DFT results

formula  symmetry  functional  average volume per atom [Å^3/atom]  experiment
monoclinic Au₇Ca₂Ge₂  C2/m  DFT-r2SCAN  20.7  -
hexagonal CsScO₄C  P-62m  r2SCAN+rVV10  14.6  -
HfWN  P4/nmm  DFT (LDA)  12.7  -
thortveitite-type Ca₂As₂O₇  C2/m  DFT-r2SCAN  14.4  -
B27 HfB  -  DFT-r2SCAN  12.9  -
Ta2As  P-62m  DFT-r2SCAN  16.7  -
triclinic C₁₈H₈B₂N₄S₄  P-1  r2SCAN+rVV10  12.4  volume = 13.07 Å³/atom (173 K, diffraction)
tetragonal CuRh₅  P4/mmm  HISS  13.2  -